DFT results

PBEsol+DMFT run on WV3N4 (space group Pmm2), on the lattice of WMo3N4 finished: Sommerfeld coefficient = 10.392 mJ/(mol K²)
r²SCAN+U run on Pu₇GeBr₁₂ (space group R3̄, #148) finished: E_hull = 0.0 meV per atom, electronic density of states at the Fermi level N(E_F) = 0.68 per eV per atom, Sommerfeld constant without mass enhancement = 32.0 mJ/(mol K²), crystallographic density D_x = 6.21 g/cm3, density of states at the Fermi level with spin-orbit coupling = 0.83 per eV per atom
r2SCAN meta-GGA run on TaW3 (space group Immm) finished: heat capacity per unit mass at 300 K = 0.132 J g⁻¹ K⁻¹, electronic contribution to the heat capacity = 1.2 J/(mol K)
r2SCAN meta-GGA run on PuAu2Zn3 (space group P6/mmm) finished: E_hull = 0.0 meV per atom, atomisation energy per atom = 2.83 eV/atom, electronic density of states at the Fermi level N(E_F) = 1.04 per eV per atom, Sommerfeld constant without mass enhancement = 14.64 mJ/(mol K²), crystallographic density D_x = 12.45 g/cm3, ΔH_f (incl. SOC) = -0.416 eV/atom
PBEsol+DMFT run on TaRuN2 (space group Pmm2) finished: Sommerfeld coefficient = 3.332 mJ/(mol K²)
r2SCAN meta-GGA run on YbGa₄ (space group C2/m, #12) finished: E_hull = 0.0 meV per atom, atomisation energy per atom = 3.10 eV/atom, electronic density of states at the Fermi level N(E_F) = 0.24 per eV per atom, Sommerfeld constant without mass enhancement = 2.80 mJ/(mol K²), crystallographic density D_x = 7.76 g/cm3, ΔH_f (incl. SOC) = -0.417 eV/atom
r2SCAN meta-GGA run on CoNiB (space group Fmmm, #69) finished: E_hull = 20 meV per atom, atomisation energy per atom = 5.41 eV/atom, electronic density of states at the Fermi level N(E_F) = 0.54 per eV per atom, Sommerfeld constant without mass enhancement = 3.81 mJ/(mol K²), crystallographic density D_x = 8.28 g/cm3
r2SCAN meta-GGA run on Sr₂Pd₃ZnAl₄ (space group P4̄m2, #115) finished: E_hull = 49 meV per atom, atomisation energy per atom = 3.81 eV/atom, electronic density of states at the Fermi level N(E_F) = 0.51 per eV per atom, Sommerfeld constant without mass enhancement = 12.1 mJ/(mol K²), crystallographic density D_x = 5.48 g/cm3
r2SCAN meta-GGA run on CdZnO2 (space group Pmn21) finished: vibrational entropy S_vib at T = 50 K = 14.0 J/(mol K), vibrational entropy S_vib at T = 100 K = 35.6 J/(mol K), vibrational entropy S_vib at T = 200 K = 73.6 J/(mol K), vibrational entropy S_vib at T = 298 K = 104.0 J/(mol K), vibrational entropy S_vib at T = 600 K = 166.8 J/(mol K), vibrational entropy S_vib at T = 1000 K = 216.4 J/(mol K)
r2SCAN meta-GGA run on Na₃BO₃ (space group P2₁/c, #14) finished: vibrational entropy S_vib at T = 50 K = 7.7 J/(mol K), vibrational entropy S_vib at T = 100 K = 35.7 J/(mol K), vibrational entropy S_vib at T = 200 K = 95.2 J/(mol K), vibrational entropy S_vib at T = 298 K = 142.8 J/(mol K), vibrational entropy S_vib at T = 600 K = 243.6 J/(mol K), vibrational entropy S_vib at T = 1000 K = 326.2 J/(mol K)
DFT (PBEsol) run on RbI (space group P6₃/mmc, #194) finished: entropy at 298.15 K = 118.76 J/(mol K) [experiment: RbI (Fm-3m): standard entropy = 118 J/(mol K) (298.15 K, evaluated compilation)]
r²SCAN+rVV10 run on Ba₂Ag₂ThSe₅ (space group C2/m, #12) finished: vibrational entropy S_vib at T = 50 K = 82 J/(mol K), vibrational entropy S_vib at T = 100 K = 197 J/(mol K), vibrational entropy S_vib at T = 200 K = 350 J/(mol K), vibrational entropy S_vib at T = 298 K = 446 J/(mol K), vibrational entropy S_vib at T = 600 K = 618 J/(mol K), vibrational entropy S_vib at T = 1000 K = 745 J/(mol K)
r²SCAN+rVV10 run on a-Ge₃₀P₁₀Te₁₈Se₄₂ (at.%) (remark: a learned potential made the glass) finished: lattice vibrational entropy at 300 K = 4.82 k_B per atom, zero-point energy = 28.2 meV per atom
PBEsol+DMFT run on FeCo₂Ni (space group R3m, #160) finished: Sommerfeld coefficient = 58.08 mJ/(mol K²)
r2SCAN meta-GGA run on RbLiO (space group Pnma, #62) finished: vibrational entropy S_vib at T = 50 K = 12.9 J/(mol K), vibrational entropy S_vib at T = 100 K = 32.1 J/(mol K), vibrational entropy S_vib at T = 200 K = 62.1 J/(mol K), vibrational entropy S_vib at T = 298 K = 84.9 J/(mol K), vibrational entropy S_vib at T = 600 K = 131.7 J/(mol K), vibrational entropy S_vib at T = 1000 K = 168.9 J/(mol K)
r²SCAN, harmonic run on Hf2CN (space group R-3m) finished: band-edge frequency ratio f_upper/f_lower of the first phononic bandgap calculated with r2SCAN (1 if no gap exists) = 1.95, E_ZPE (r2SCAN) = 63.8 meV per atom, r2SCAN vibrational entropy at 298 K = 84.4 J/(mol K)
r2SCAN meta-GGA run on Mn₂Pd₃Ag (space group P4/mmm, #123) finished: E_hull = 5 meV per atom, atomisation energy per atom = 4.02 eV/atom, electronic density of states at the Fermi level N(E_F) = 0.25 per eV per atom, Sommerfeld constant without mass enhancement = 3.48 mJ/(mol K²), crystallographic density D_x = 9.78 g/cm3
PBEsol+DMFT run on Ni4N (space group Pm-3m) finished: Sommerfeld coefficient = 28.400 mJ/(mol K²)
PBEsol+DMFT run on Al₂NbB₄ (space group Immm, #71) finished: Sommerfeld coefficient = 4.032 mJ/(mol K²)
r2SCAN meta-GGA run on Ti2Ni2InSb (space group I-42d) finished: C_V,m at 50 K = 28.2 J/(mol K), C_V,m at 100 K = 81.6 J/(mol K), C_V,m at 200 K = 126.0 J/(mol K), C_V,m at 298 K = 138.0 J/(mol K), C_V,m at 600 K = 147.0 J/(mol K), C_V,m at 1000 K = 148.8 J/(mol K)
r²SCAN+U run on AgCu₂NiCl₆ (space group R3̄, #148) finished: E_hull = 64 meV per atom, electronic density of states at the Fermi level N(E_F) = 0.59 per eV per atom, Sommerfeld constant without mass enhancement = 14.0 mJ/(mol K²), crystallographic density D_x = 3.98 g/cm3
r²SCAN+rVV10 run on C₁₃H₁₄Cl₂CoN₂ (space group Imm2, #44) finished: C_V,m at 50 K = 74 J/(mol K), C_V,m at 100 K = 128 J/(mol K), C_V,m at 200 K = 218 J/(mol K), C_V,m at 298 K = 298 J/(mol K), C_V,m at 600 K = 493 J/(mol K), C_V,m at 1000 K = 618 J/(mol K)
PBEsol+DMFT run on Nb₆FeSb₂ (space group P6̄2m, #189) finished: Sommerfeld coefficient = 19.143 mJ/(mol K²)
r2SCAN meta-GGA run on Fe₃InSn₅ (space group P6/mmm, #191) finished: E_hull = 128 meV per atom, atomisation energy per atom = 3.50 eV/atom, electronic density of states at the Fermi level N(E_F) = 0.36 per eV per atom, Sommerfeld constant without mass enhancement = 7.65 mJ/(mol K²), crystallographic density D_x = 7.21 g/cm3, ΔH_f (incl. SOC) = 0.131 eV/atom